Calculated properties

| formula | space group | case | method | result | experiment |
|---|---|---|---|---|---|
| PbLuO2F | Pnma | gap: HSE06, wavelength: 589, thickness: 500 | HSE06 (with PBE's spin-orbit coupling added) | calculated E_g^dir − E_g (with SOC) 0.23 eV | - |
| Na₂AgF₄ | Cmce, orthorhombic | - | DFT-r2SCAN | density ρ 4.10 g/cm3; decomposition energy (negative if stable) 147 meV/atom; cohesive energy of the solid 3.35 eV per atom; DOS(E_F) 0.70 per eV per atom | - |
| Cs2HfCl6 | Fm-3m | - | HSEsol | calculated minimum direct energy gap 5.55 eV; density ρ 3.87 g/cm3; decomposition energy (negative if stable) -68 meV/atom | optical gap = 5.6 eV (powder, photoluminescence excitation maximum of the intrinsic 375 nm emission), density = 3.9 g/cm³ (single crystal) |
| BaSnS2 | R-3m | - | DFT (LDA) | wavenumber of the lowest-lying optical phonon at the Brillouin zone centre (negative if imaginary) 41.27 cm⁻¹ | - |